DFT results

formula & symmetry & case & measured & method & computed bandgap [eV] \\
\hline
Ba3Fe2O7 & Ccce, orthorhombic & - & - & r²SCAN+U & 0.46 \\
HfPtSi & F-43m, cubic & +1.5% biaxial strain parallel to (111), zero out-of-plane strain & - & GW (G0W0 from PBE) & 1.52 \\
Ta2RuFe & P4/mmm, tetragonal & - & - & DFT-PBEsol & 0.00 \\
ZnCN2 & Fdd2 & - & ZnCN2 (I-42d): band gap = 4.32 eV (indirect gap) & DFT-HSE06 & 5.07 \\
Al3InP2Sb2 & Cm, monoclinic & (010) facet, film 4.2 angstroms in thickness & - & HSEsol & 2.37 \\
WMoTe4 & Pm, monoclinic & spin polarization neglected & - & DFT-HSE06 & 1.49 \\
cubic antiperovskite K3OI & - & - & - & GW (G0W0 from PBEsol) & 2.32 \\
CrVCl6 & R-3, rhombohedral & - & - & DFT-PBE & 0.17 \\
RbMoRe2As3 & Immm, orthorhombic & - & - & DFT-HSE06 & 0.00 \\
Cs2ThO3 & P63/mcm & - & - & r²SCAN+rVV10 & 2.67 \\
InAl3B2N6 & P3m1 & - & - & DFT-PBEsol & 1.00 \\
germanium(II) bromide (GeBr2) & P-3m1, trigonal & - & - & DFT-HSE06 & 2.92 \\
GeC5 & P3m1, trigonal & (11-20) facet, film 6.9 angstroms in thickness & - & rev-vdW-DF2 & 0.00 \\
KMnCrSe2 & I-4m2, tetragonal & - & - & DFT-HSE06 & 0.94 \\
indium(II) selenide (InSe) & Iba2, orthorhombic & - & InSe (hexagonal): band gap = 1.32 eV (30 K) & DFT-HSE06 & 1.33 \\
CaY3Co2N6 & Cm & - & - & DFT-r2SCAN & 0.00 \\
Ca3PbF8 & Pm-3m & - & - & DFT-HSE06 & 6.46 \\
K2TiOF4 & P4mm, tetragonal & - & - & DFT-HSE06 & 5.62 \\
In3GaAs4 & P-4m2, tetragonal & - & In3GaAs4 (alloy, F-43m): band gap = 0.57 eV (13 K, photoluminescence) & DFT-PBEsol & 0.00 \\
zinc diarsenide (ZnAs2) & Pna21, orthorhombic & - & ZnAs2 (P21/c): band gap = 0.9 eV (298 K) & DFT-HSE06 & 1.68 \\
GaAl3N4 & I-42m, tetragonal & - & Al0.75Ga0.25N (alloy, wurtzite, P63mc): band gap = 5.25 eV (film, 300 K, deep-UV photoluminescence) & HSE06@PBE & 4.66 \\
InAlS3 & Cm, monoclinic & - & - & HSE06@PBE & 2.52 \\
indium selenochloride (InSeCl) & Pmmn, orthorhombic & - & - & DFT-HSE06 & 1.63 \\
Li2Mg2Ge2Te5 & P-3m1, trigonal & - & - & DFT-HSE06 & 1.22 \\
NaBiTc2O6 & R32, rhombohedral & - & - & DFT-HSE06 & 2.22 \\
K2B2S3O13 & P1, triclinic & - & - & DFT-HSE06 & 7.51 \\
CuTaCl6 & R3, rhombohedral & - & - & DFT-HSE06 & 1.92 \\
Bi2TaO5F & Pca21, orthorhombic & - & - & DFT-HSE06 & 3.96 \\
Cs2Ag3InSe4 & P42/nnm & - & - & DFT-HSE06 & 1.71 \\
antimony sulphoiodide (SbSI) & P21/m, monoclinic & uniaxial ε_[100] = -1.5%, ε⊥ = 0 & unstrained SbSI (phase not stated): optical gap = 1.92 eV (optical absorption) & HSE06@PBE & 1.97 \\
BaMnCl6 & R-3, rhombohedral & - & - & DFT-PBE & 1.50 \\
InGaAlAs3 & Imm2, orthorhombic & - & - & GW (G0W0 from PBE) & 1.26 \\